Calculations on Cr2Al2Bi2O9 (P2) with r²SCAN (remark: the magnetic order is undecided) yield a largest atomic moment of 2.33 μB, a magnetisation of 0.00 T and a lead of parallel spins over the best other order of -33 meV per magnetic atom.

With LDA+U, we obtain for ZnO (under uniaxial strain of +2% in the [0001] direction) a volume of 11.5 Å³/atom. Experimentally, unstrained ZnO (P63mc) has a volume of 11.80 Å³/atom (diffraction).

With r2SCAN+U+rVV10, we obtain for FeLiRb2Cl6 (Fm-3m) a density of 3.09 g/cm³.

Calculations on CuPt-ordered In2PAs with GGA-PBEsol yield an elastic constant C44 of 25.52 GPa, a Poisson's ratio (Hill average) of 0.293, a Vickers hardness (empirical estimate) of 4.419 GPa, a longitudinal speed of sound in a polycrystal of 4.381 km/s, a transverse speed of sound in a polycrystal of 2.372 km/s and an elastic Debye temperature of 263.4 K.

Calculations on MnPt (P4/mmm) with GGA-PBE (remark: not the ground state) yield a lowest optical phonon at the zone centre (negative if imaginary) of 175.0 cm⁻¹.

With GFN1-xTB (tight binding), we obtain for In3P2As (I-4m2) a lowest optical phonon at the zone centre (negative if imaginary) of 36.88 cm⁻¹.

Calculations on Zr2Ge (I4/mcm) with r²SCAN yield a formation energy of -0.81 eV/atom.

Calculations on Ta2BaO5F2 (I4/mmm) with r2SCAN+rVV10 yield a density of 7.95 g/cm³, an energy above competing phases of 110 meV/atom and a cohesive energy of 6.84 eV/atom.

Calculations on Bi2I4O13 (P212121) with r²SCAN yield a largest coupling of a longitudinal thickness vibration of 0.1 %, a largest longitudinal piezoelectric strain coefficient of 2.8 pC/N, a largest longitudinal piezoelectric stress coefficient of 0.09 C/m², a largest transverse coefficient e31,f of a clamped film of 0.24 C/m², a largest longitudinal piezoelectric voltage coefficient of 13.7 mV m/N and a largest harvesting figure e31,f²/ε of 0.3 GPa.

With DFT-LDA, we obtain for NbTaC2 (R-3m) a volume of 10.8 Å³/atom.

Calculations on Li4GeS4 (P42/nmc) with r²SCAN yield a density of 2.13 g/cm³, an energy above competing phases of -22 meV/atom and a cohesive energy of 3.66 eV/atom. Experiment gives Li4GeS4 (orthorhombic, Pnma) a density of 2.248 g/cm³ (X-ray density).

With Boltzmann equation in PET-MAD, on a structure that the potential relaxed and DFT didn't, we obtain for Ga2CuGe2P5 (C2) (temperature: 300) a share of the lattice thermal conductivity that is tunnelling between modes at 300 K by the Boltzmann equation in a learned potential of 0.0 %, a share of the heat-carrying phonons' scattering that is by four-phonon collisions at 300 K by the Boltzmann equation in a learned potential of 11 % and a free path beyond which half of the heat is carried at 300 K by the Boltzmann equation in a learned potential of 317.9 nm.